Simulation summary

- HfW2O8 (No. 15): r2SCANh net magnetic moment 0.00 μB per atom
- CrSBr (Pmmn): r2SCAN+rVV10 (remark: the magnetic order is undecided) net magnetic moment 1.00 μB per atom [measured: saturation moment per atom 0.9167 μB (orthorhombic layered van der Waals, single crystal, in a saturating field, magnetization)]
- LaTiO2N (No. 19): HSE06+D3 net magnetic moment 0.00 μB per atom
- K2Cu2IrO6 (No. 12): r2SCAN meta-GGA net magnetic moment 0.00 μB per atom
- PaSe (No. 187): r2SCAN meta-GGA net magnetic moment 0.00 μB per atom
- AgAuTe2 (No. 164): r2SCAN+rVV10 net magnetic moment 0.00 μB per atom
- CsNa4Li (No. 140): r2SCAN meta-GGA net magnetic moment 0.00 μB per atom
- NaCaLaF6 (No. 143): r2SCAN meta-GGA net magnetic moment 0.00 μB per atom
- Pt2InPb2 (P63/mmc): r2SCAN meta-GGA net magnetic moment 0.00 μB per atom
- LaIr3Al2 (No. 191): r2SCAN meta-GGA net magnetic moment 0.00 μB per atom
- RbN3 (Cmcm): r2SCAN+rVV10 net magnetic moment 0.00 μB per atom
- LaInI4 (No. 12): r2SCAN+rVV10 net magnetic moment 0.00 μB per atom
- CrCo4Al3 (No. 229): DFT (PBE) net magnetic moment 0.38 μB per atom
- Cu2GeSe3 (No. 9): HSE06 hybrid DFT net magnetic moment 0.00 μB per atom
- Tl2MgSiSe4 (No. 121): r2SCAN+rVV10 net magnetic moment 0.00 μB per atom
- UNpSe5 (P42mc): r2SCAN+rVV10 net magnetic moment 0.81 μB per atom